DFT results

Ca4Sb2O (001) with a Mo5Si3 (100) overlayer by r2SCAN+rVV10 → minimum interfacial distance 2.92 angstrom, interface dipole 0.747 eV
cubic AgMnZn2 in Fm-3m, cubic by r2SCAN meta-GGA → reflectance at 450 nm 37 %, reflectance at 550 nm 44 %, reflectance at 633 nm 69 %, reflectance at 650 nm 72 %
quadruple perovskite CaCu3Mn4O12 in Im-3 by r2SCAN+U shifted to the HSE06 gap → 589 nm absorption coefficient due to k-conserving transitions 0.10 per μm, ideal solar cell efficiency η (thickness L = 0.5 μm, direct absorption) 9.8 %
K2Cr(CO3)(PO4) in P21/m by r2SCAN+U shifted to the HSE06 gap → static index of refraction (electronic only) 1.60, high-frequency dielectric constant ε_∞ 2.58, real part of the complex refractive index at 589 nm 1.62, optical anisotropy Δn in the long-wavelength limit 0.097, optical birefringence at 589 nm 0.103, Abbe's number 46
Zr5Si4 in P41212 by r2SCAN meta-GGA → dω/dP of the highest-frequency phonon 4.6 cm-1/GPa, Grüneisen parameter γ_i of the highest-wavenumber mode 1.61, lowest Grüneisen parameter among modes from 50 cm-1 upward 1.14, bulk modulus 140 GPa
tetragonal Ba2OTe in P4/nmm, tetragonal by a thermal average over PBEsol's bands (fitted to HSE06's) → electron conductivity effective mass (HSE06) 0.397 mₑ
orthorhombic Al2O2Y5 in Imma, orthorhombic by r2SCAN with the coupling to phonons → r2SCAN electronic specific heat coefficient γ, including any spin-orbit correction 14.87 mJ/(mol K²)
tetragonal AsPt5Zr in P4/mmm, tetragonal by PET-OMat-S (machine-learned potential) → formation energy -0.72 eV atom⁻¹
monoclinic CuNb13O33 in C2/m, monoclinic by HSE06 hybrid DFT → calculated band gap E_g 1.98 eV
PdPtNi2GeSi in P4mm by SG4 → bulk modulus 212 GPa
triclinic N16Zn23(010) surface in P1, triclinic by r2SCAN meta-GGA → surface formation energy 0.99 J m-2
orthorhombic Al2Ga3P4Sb in Imm2, orthorhombic, biaxially strained by +1.5% in the (001) plane by HSE06 hybrid DFT → lattice parameter a 4.020 angstrom, length of lattice vector b 4.023 angstrom, c-axis lattice parameter 27.63 angstrom, density 3.782 g/cc, mean nearest-neighbour (NN) spacing 2.420 angstrom, minimum first-shell distance around Ga 2.403 angstrom
trigonal Br6CdLiY in P-31c, trigonal by r2SCAN+rVV10 → V_zz(Cd) 0.045 ×10²¹ V/m², electric field gradient asymmetry η at the cadmium nucleus 0.00, V_zz(Br) -16.3 ×10²¹ V/m², electric field gradient asymmetry η at the bromine nucleus 0.55, Br quadrupolar coupling magnitude 122 MHz, highest nuclear quadrupole resonance frequency of bromine 64.0 MHz
orthorhombic CoGe2IrTa2 in Pmc21, orthorhombic, biaxially strained by +1.2% in the (100) plane by r2SCAN meta-GGA → longest Ta bond length in the first coordination shell 3.424 angstrom, lattice strain perpendicular to the (100) planes -1.322 %
Cr2O5 in P212121 by r2SCAN+U → elastic tensor component C44 45.2 GPa, elastic tensor component C55 59.5 GPa, elastic tensor component C66 48.3 GPa
Ag2ZnScF7 in Imm2, holes by HSE06 with spin–orbit coupling (remark: The holes are so heavy that they may hop rather than move in bands, which the calculation assumes) → Seebeck coefficient at 600 K and a carrier concentration of 1e+18 cm⁻³ 813 μV K⁻¹, Seebeck coefficient at 600 K and a carrier concentration of 1e+19 cm⁻³ 615 μV K⁻¹, Seebeck coefficient at 600 K and a carrier concentration of 1e+20 cm⁻³ 416 μV K⁻¹, Seebeck coefficient at 600 K and a carrier concentration of 1e+21 cm⁻³ 214 μV K⁻¹
CaCoP in P213 by r2SCAN meta-GGA → ω_p 2.25 eV, root mean square (RMS) electron velocity on the Fermi surface 3.57 ×10⁵ m/s, bulk resistivity × electron mean free path 35.0 ×10⁻¹⁶ Ω m²
cubic rhodium in Fm-3m, cubic, oxygen hopping between interstitial positions, fcc by r2SCAN meta-GGA → E_mig for 3D diffusion 1.55 eV
trigonal As2In6N3P in P31m, trigonal by r2SCAN meta-GGA → mean atomic volume 21.1 A^3/atom
cubic dysprosium oxide in Ia-3, cubic, point defect Ca_{Dy}, site at 0 0 0, multiplicity 8, Wyckoff letter a by r2SCAN with HSE06 band edges (remark: further charges may be stable; 4f levels left out) → (0/-1) acceptor level above the valence band 0.98 eV, (0/-1) acceptor level below the conduction band 4.51 eV
tetragonal MoPt2 in I4/mmm, tetragonal, keeping the TaPt2 lattice by mTASK → calculated band gap E_g 0.00 eV
orthorhombic lanthanum yttrium sulfide in Pnma, orthorhombic by r2SCAN meta-GGA → r²SCAN energy gap without spin-orbit interaction 2.65 eV [lab value: LaYS3 (P21/m): band gap 2.0 eV (at an unstated temperature)]
Al2ZrO5 in Pbam by r2SCAN meta-GGA → mean atomic volume 9.7 A^3/atom
orthorhombic H5Na2Rh in Pnma, orthorhombic by r2SCAN with spin–orbit coupling → valence-band spin splitting 0.00 meV, linear-in-k valence-band spin-splitting parameter 0.00 eV Å, CB spin splitting 0.00 meV, conduction-band spin-splitting coefficient α 0.00 eV Å
orthorhombic Li2NbO4Ta in Amm2, orthorhombic, point defect H_{i} by r2SCAN+rVV10, against HSE06's band edges → min(E_T − E_V, E_C − E_T) for the deepest defect level 0.86 eV, donor transition level below the conduction band minimum 0.86 eV, acceptor ionization energy ΔE_A from the valence band edge 1.92 eV
monoclinic F2NaO2U in P21/c, monoclinic by r2SCAN+U → magnetic moment 0.00 μB per atom
AuCu3-type Tl3Y in Pm-3m, cubic by r2SCAN meta-GGA → magnetic moment 0.00 μB per atom
Cu2ZnSnS4 in I-4 by r2SCAN meta-GGA → density 4.60 g/cc, energy above the convex hull of competing phases 2 meV atom⁻¹, E_coh per atom 3.62 eV atom⁻¹ [lab value: density 4.49 g/cm³ (tetragonal, directly measured density)]
TiO2(B) in C2/m, O vacancy, site 4i at 0.13 0 0.5 by DD-RSH-CAM (remark: further charges may be stable) → (+2/+1) double donor level above the valence band 4.26 eV, (+2/+1) double donor level below the conduction band 1.21 eV
rhombohedral AuNi2Sb2Sn2 in R-3m, rhombohedral by r2SCAN meta-GGA → width of the hyperbolic region 0.00 eV, interband ε_2 averaged over 800–2500 nm 38
GeI2/PtTe2 bilayer by r2SCAN+rVV10 with HSE06 band edges → conduction band discontinuity ΔE_c (positive if higher in GeI2) 0.294 eV
Sm2OSeF2 in P63/m by r2SCAN meta-GGA → frequency of the most intense IR-active phonon 436 cm^-1, integrated intensity of the strongest infrared absorption band 696 km/mol, total IR intensity 3010 km/mol, highest longitudinal-optic (LO) polar mode frequency 521 cm^-1